With r²SCAN+rVV10 with HSE06 band edges, we obtain for Ba2SnO4(001) [I4/mmm] covered by Ag(100) [Fm-3m] (remark: this method failed a lab check: a barrier's change between two metals on one substrate) an electron barrier of 1.78 eV and a hole barrier of 2.64 eV.

With r²SCAN+rVV10, we obtain for monolayer GaTe on TiS2 a unrelaxed work of separation of 0.248 J/m², a spacing of 3.46 Å, a work function of the contact of 5.93 eV and a change of vacuum level on adding the sheet of -0.669 eV.

With r2SCAN, we obtain for Ba2ScOsO6 (space group Fm-3m, no. 225) an electrons per atom (filled shells, O 2p) of 5.1 and a band centre from the valence band top (filled shells, O 2p) of -3.60 eV.

Calculations on Ir(Sr) in Sr2SnO4 (space group P42/ncm, no. 138) (sublattice concentration 1/8) with r2SCAN yield a net spin moment of the cell of 1.001 μB and a largest spin moment on one atom of 0.659 μB.

With r2SCAN, we obtain for Zr5Ni2Rh (space group I4/mcm) a plasma frequency of 2.02 eV, a rms Fermi velocity of 1.51 ×10⁵ m/s, a resistivity times mean free path of 20.2 ×10⁻¹⁶ Ω m², a lowest plasma frequency of 1.85 eV, a highest plasma frequency of 2.10 eV and a resistivity times mean free path along best axis of 19.1 ×10⁻¹⁶ Ω m².

Calculations on Li6IrO6 (space group R-3, no. 148) with HSE06 yield a calculated least direct gap of 2.32 eV.

Calculations on NdMn2Si2 (space group I4/mmm, no. 139) with r2SCAN yield a wavelength (dip in reflectance) of 410 nm and a reflectance (dip in reflectance) of 43 %.

Calculations on ZrTi3C2 (space group P-3m1, no. 164) with r2SCAN yield a states at the Fermi level per eV per atom of its element (Zr 4d) of 0.59, a states at the Fermi level per eV per atom of its element (Ti 3d) of 0.75 and a states at the Fermi level per eV per atom of its element (C 2p) of 0.075.

Calculations on HfAuZn2 (space group Cmcm, no. 63) with r2SCAN yield a nearest neighbours (Zn–Zn) of 2.44 Å, a nearest neighbours (Au–Zn) of 2.58 Å and a nearest neighbours (Hf–Au) of 2.84 Å.

With r²SCAN+rVV10, we obtain for Au2(SeO3)2(SeO4) (space group Cmc21, no. 36) an electrons per atom (filled shells, Au 5d) of 8.8, a band centre from the valence band top (filled shells, Au 5d) of -3.41 eV, an electrons per atom (filled shells, Se 4p) of 1.9, a band centre from the valence band top (filled shells, Se 4p) of -5.07 eV, an electrons per atom (filled shells, O 2p) of 4.8 and a band centre from the valence band top (filled shells, O 2p) of -2.92 eV.

Calculations on InSbSe3 (space group Cmc21, no. 36) with r²SCAN+rVV10 and r²SCAN yield an electron Frohlich coupling of 0.618, an electron polaron binding of 13 meV, an electron polaron mass of 0.30 m_e, a hole Frohlich coupling of 0.793, a hole polaron binding of 17 meV and a hole polaron mass of 0.51 m_e.

With DD-r²SCANH with spin-orbit coupling, we obtain for ZnInGaTe4 (space group I-4, no. 82) an excess of the least direct gap over the band gap by DD-r2SCANH of 0.02 eV.

Calculations on TaNb2WTe8 (space group Imm2, no. 44) with HSE06 yield a sizes of the largest moments within atomic spheres (Nb) of 0.66 μB, a sizes of the largest moments within atomic spheres (W) of 0.32 μB and a sizes of the largest moments within atomic spheres (Ta) of 0.26 μB.

With r2SCAN, we obtain for MgPSe2S (space group C2/m, no. 12) a r2SCAN gap without the coupling of 2.56 eV.

With r2SCAN, we obtain for double perovskite Sr2YRuO6 a volume of 13.7 Å³ per atom.

With r²SCAN+U, we obtain for CoRuF6 (space group R-3, no. 148) a mean on site force constant (Co) of 194 N/m, a mean on site force constant (Ru) of 687 N/m and a mean on site force constant (F) of 140 N/m.

Calculations on Zr2O (space group P312) with r2SCAN yield a volume of 16.0 Å³ per atom.

Calculations on Va(C) in C14H6K2O18Tb2 (space group P-1, no. 2) (2i site at (0.47, 0.66, 0.96), in equilibrium with the host's decomposition products) with r²SCAN+rVV10 with HSE06 band edges (remark: further charges may be stable) yield a formation energy with Fermi level at valence band top (charge +2) of 1.31 eV, a formation energy with Fermi level at valence band top (charge +1) of 0.55 eV and a formation energy with Fermi level at valence band top (charge 0) of 1.54 eV.

With TM, we obtain for CoRh7 (space group Fm-3m, no. 225) (remark: not the ground state) a formation energy of 0.03 eV per atom.

Calculations on KMo(SO4)2 (space group P-3, no. 147) with r²SCAN+U yield an electrons per atom (filled shells, K 3p) of 6.0, a band centre from the valence band top (filled shells, K 3p) of -11.96 eV, an electrons per atom (filled shells, Mo 4d) of 4.0, a band centre from the valence band top (filled shells, Mo 4d) of -2.69 eV, an electrons per atom (filled shells, S 3p) of 1.2 and a band centre from the valence band top (filled shells, S 3p) of -7.31 eV.

With HSE06, we obtain for LaCuNb2O7Cl (space group Pbam, no. 55) a sizes of the largest moments within atomic spheres (Cu) of 0.71 μB and a sizes of the largest moments within atomic spheres (Cl) of 0.14 μB.

With r2SCAN, we obtain for Ba4AsBr5 (space group Immm) a shear modulus (Hill average) of 11.61 GPa, a Young's modulus (Hill average) of 29.64 GPa, a Poisson's ratio (Hill average) of 0.276, a longitudinal speed of sound in a polycrystal of 2.994 km/s and a transverse speed of sound in a polycrystal of 1.665 km/s.

Calculations on Ag2Sn3Te4 (space group C2/m) with r²SCAN+rVV10 yield a bulk modulus of 37 GPa.

With LDA, we obtain for half-Heusler YPtSb a calculated band gap of 0.42 eV. When YPtSb (F-43m) is measured, the band gap is 0.16 eV (high-temperature resistivity).

Calculations on LiTl2PdF6 (space group I4/mmm, no. 139) with r2SCAN yield an energy above hull of 47 meV/atom, a cohesive energy of 3.54 eV/atom, a density of 7.33 g/cm³ and a formation energy with spin-orbit coupling of -1.995 eV/atom.

Calculations on Cs2AgBiSe3 (space group P213, no. 198) with r²SCAN+rVV10 yield a magnetic moment of 0.00 μB per atom.

With r²SCAN+U+rVV10 shifted to the HSE06 gap, we obtain for Co2Br3Cl (space group Pmm2, no. 25) a refractive index at long wavelengths of 1.87, an electronic permittivity of 3.51, a refractive index at 589 nm of 1.92, a birefringence at long wavelengths of 0.032, a birefringence at 589 nm of 0.043 and a Abbe number of 25.

With r²SCAN+rVV10 and r²SCAN, we obtain for Cu2MoSe4 (space group I-42m, no. 121) an elastic constant (C11) of 100 GPa, an elastic constant (C12) of 15.1 GPa, an elastic constant (C13) of 12.6 GPa, an elastic constant (C33) of 30.6 GPa, an elastic constant (C44) of 12.3 GPa and an elastic constant (C66) of 23.3 GPa.

With r²SCAN+rVV10, we obtain for Cs3Cu2Br5 (space group Pnma, no. 62) a formation energy of -1.39 eV per atom.

With r²SCAN+U, we obtain for Li2NiGaO4 (space group P2/m, no. 10) a site moments (Ni) of 0.99 μB.

Calculations on N on Te's site in Cu2CdGeTe2Se2 (space group C2) (in the growth that favours it most) with r²SCAN+rVV10 with HSE06 band edges yield a formation energy with Fermi level at valence band top (charge 0) of 3.06 eV and a formation energy with Fermi level at valence band top (charge -1) of 3.09 eV.

Calculations on the (11-20) surface of HfCrC (space group P-62m) (ending in half a plane of Cr over 2 Cr and, on the other side, ending in half a plane of Cr over 2 Hf) with r2SCAN yield a mean surface energy of 2.24 J/m² and a mean tensile surface stress averaged over directions of 4.0 N/m.